Q: What does r2SCAN with spin–orbit coupling give for TiK2O3 [Cmcm]?
A: The spin splitting of the valence band is 0.00 meV, the VB spin-splitting coefficient α is 0.00 eV Å, the conduction-electron spin splitting is 0.00 meV and the CB spin-splitting coefficient α is 0.00 eV Å.

Q: What does r2SCAN give for In4Ag3Sr2Ge [P-4m2]?
A: The N_4d(EF) of Sr in states/(eV·Sr atom) is 0.44, the N_4d(EF) of Ag in states/(eV·Ag atom) is 0.057, the N_5s(EF) of In in states/(eV·In atom) is 0.055, the N_5p(EF) of In in states/(eV·In atom) is 0.49, the N_4s(EF) of Ge in states/(eV·Ge atom) is 0.078 and the N_4p(EF) of Ge in states/(eV·Ge atom) is 0.30.

Q: What does r2SCAN+rVV10 give for the LaPd3(111)/HfW2(111) interface?
A: The ideal work of separation is 4.33 J/m², the smallest cross-interface atomic separation is 2.71 Å and the contact potential difference Φ(LaPd3) − Φ(HfW2) is -1.42 eV.

Q: What does r2SCAN give for Al2ZnY4Li [R-3m]?
A: The real permittivity ε′ at 633 nm is 2.9 and the imaginary part of the dielectric function at 633 nm is 22.

Q: What does r2SCAN give for LaYAu2Ga2 [P-3m1]?
A: The stiffness matrix element C11 is 187 GPa, the stiffness matrix element C12 is 72.2 GPa, the stiffness matrix element C13 is 53.4 GPa, the stiffness matrix element C33 is 113 GPa, the stiffness matrix element C44 is 37.7 GPa and the stiffness matrix element C14 is 5.8 GPa.

Task: estimate the HSE06 result for the Be_{In}-C_{P} associate in zinc-blende InP [F-43m] (remark: Be_In–C_P(+3) has rearranged away from the named sites).
Answer: metastable (2+/3+) triple donor level above the valence band 0.35 eV and metastable (2+/3+) triple donor level below the conduction band 1.00 eV

Q: What does r2SCAN with spin–orbit coupling give for negative charge carriers (e⁻) in AlCuCOCl4 [P-1] (remark: The electrons are so heavy that they may hop rather than move in bands, which the calculation assumes)?
A: The maximum power factor divided by relaxation time at 300 K is 3.8 ×10¹⁰ W/(m K² s), the maximum power factor divided by relaxation time at 600 K is 3.7 ×10¹⁰ W/(m K² s) and the maximum power factor divided by relaxation time at 900 K is 3.2 ×10¹⁰ W/(m K² s).

Q: What does r2SCAN+rVV10 give for the VB2(10-11)/CuGaS2(101) interface (remark: this method failed a lab check: work of separation)?
A: The ideal work of separation is 1.22 J/m².

Task: estimate the r2SCAN result for Sr3(BO3)2 [R-3c].
Answer: hole effective mass mh* in the (001) plane 2.0 m_e and hole mass parallel to the c-axis 14 m_e

Task: estimate the r2SCAN with HSE06 band edges result for Mo_{i} in wurtzite AlN (remark: further charges may be stable).
Answer: (0/+) donor level above the valence band 3.74 eV and (0/+) donor level below the conduction band 1.86 eV

Q: What does r2SCAN give for Fe62Ga17B21 glass (at.%) (remark: a learned potential made the glass)?
A: The harmonic cV at 100 K is 0.231 J g⁻¹ K⁻¹, the harmonic cV at 150 K is 0.324 J g⁻¹ K⁻¹, the harmonic cV at 200 K is 0.380 J g⁻¹ K⁻¹, the harmonic cV at 250 K is 0.416 J g⁻¹ K⁻¹, the harmonic cV at 300 K is 0.439 J g⁻¹ K⁻¹ and the harmonic cV at 400 K is 0.467 J g⁻¹ K⁻¹.

Task: estimate the HSE06 result for Pb2ZrTiO6 [P4mm].
Answer: ε_inf 5.40, n 2.32, double refraction 0.049, reflectance R (hν < Eg) 0.159 and electronic dipole polarizability 19.6 Å³ per formula unit
As measured, PbZr0.5Ti0.5O3 (alloy, P4mm) has a refractive index of 2.54 (film, ellipsometry at 633 nm). As measured, PbZr0.5Ti0.5O3 (perovskite, P4mm) has an electronic permittivity of 5.64 (film, spectroscopic ellipsometry).

Task: estimate the r2SCAN with HSE06 band edges result for B_{Si} in 27R-SiC (3a site at (0, 0, 0.44)) (remark: further charges may be stable).
Answer: N_unpaired (q = 0) 1 and N_unpaired (q = -1) 0.00

Q: What does r2SCAN give for GaPt6Mg [P4/mmm]?
A: The E_form is -0.55 eV per atom.

Q: What does r2SCAN+U give for FeMnSbO6 [P21/c]?
A: The volumetric mass density is 5.75 g/cm³ and the energy above the convex hull of competing phases is 28 meV/atom.

Task: estimate the r2SCAN result for Na2CN2 [C2/m].
Answer: percent a-axis strain at 1% volumetric strain 0.25, axial strain εb (%) at a volume strain of 1% 0.35 and % change in c per 1% change in cell volume 0.53

Task: estimate the r2SCAN with HSE06 band edges result for V_{Zn} in Zn5Se4S [R3m] (3a site at (0, 0, 0.2)) (remark: further charges may be stable).
Answer: (2-/-) double acceptor level above the valence band 1.10 eV and (2-/-) double acceptor level below the conduction band 1.35 eV

Task: estimate the r2SCAN+rVV10 result for Hg4Te2SeS [I-42m].
Answer: S NQCC (absolute value) 3.79 MHz and highest-frequency S NQR line 1.90 MHz

Q: What does PBEsol give for V_{Ag}^{×} (site 1 of 2) in Ag3Ni2PtO6 [C2/m] (36 atoms per supercell, pure elements as reference)?
A: The E_f is 0.40 eV.

Task: estimate the r2SCAN result for the (0001) facet of ilmenite SnZnO3 (14.0 Å thin film).
Answer: surface ionization potential 7.02 eV

Q: What does vdW-DF3-opt1 give for CrV [Imma]?
A: The calculated band gap is 0.00 eV.

Task: estimate the r2SCAN+rVV10 result for the Mössbauer signal from 155Gd nuclei in Gd2BaSe4 [Pnma].
Answer: mean isomer shift δ with respect to a source in SmPd3 0.51 mm/s

Q: What does r2SCAN+rVV10 give for R-3m MoB2(10-11) on P4/nmm ZrSiS(001)?
A: The ideal work of separation is 2.02 J/m², the smallest cross-interface atomic separation is 1.91 Å and the contact potential difference Φ(MoB2) − Φ(ZrSiS) is -0.35 eV.

Q: What does HSE06 give for Fr2Al2As2O7 [Imm2]?
A: The calculated minimum vertical gap between the valence and conduction bands is 4.82 eV, the calculated band gap in the presence of spin-orbit coupling is 4.75 eV and the calculated minimum direct band gap with spin-orbit coupling is 4.81 eV.

Task: estimate the r2SCAN+rVV10 result for NiSeCl [Pmmn].
Answer: max. atomic-sphere spin moment ms 0.52 μ_B

Q: What does mTASK give for Lu2CrAlO6 [P4/mmm] (remark: not the ground state)?
A: The calculated band gap is 1.97 eV.

Task: estimate the mBJ result for HgCd4SeTe4 [I-4].
Answer: hole effective mass mh* harmonically averaged over directions 0.278 m_e

Q: What does r2SCAN shifted to the HSE06 gap give for La4Al6O15 [C2/c]?
A: The refractive index along the b axis at 589 nm is 1.81, the refractive index at 589 nm for light polarized at 28° to a is 1.82 and the 589 nm refractive index for polarization 31° off the c-axis is 1.83.

Q: What does r2SCAN give for Ni5Mn4 [I4/mmm] (remark: not the ground state)?
A: The elastic stiffness coefficient c13 is 96.54 GPa, the elastic stiffness coefficient c33 is 170.5 GPa, the elastic stiffness coefficient c44 is 114.0 GPa, the largest atomic spin magnetic moment is 3.715 μ_B, the Voigt-Reuss-Hill Poisson ratio ν_VRH is 0.272 and the polycrystalline P-wave velocity is 5.360 km/s.

Q: What does the learned potential PET-MAD, at its own relaxed structure and not DFT's give for Nb3InO6 [P-1]?
A: The V0 (MLIP-relaxed structure) is 12.96 Å³/atom, the E_f (MLIP energies, MLIP-relaxed geometries) is -2.379 eV per atom and the MLIP energy above competing phases (MLIP-relaxed structures) is 129 meV/atom.

Task: estimate the r2SCAN result for Ti5Zr [C2/c].
Answer: mean Bader effective charge QB of Ti 0.08 e

Task: estimate the HSE06 with spin–orbit coupling result for Ag2ZnGeSe4 [I-4].
Answer: undoped thermopower at 900 K with ∇T along a -490 μV/K and Sc (undoped, 900 K) -497 μV/K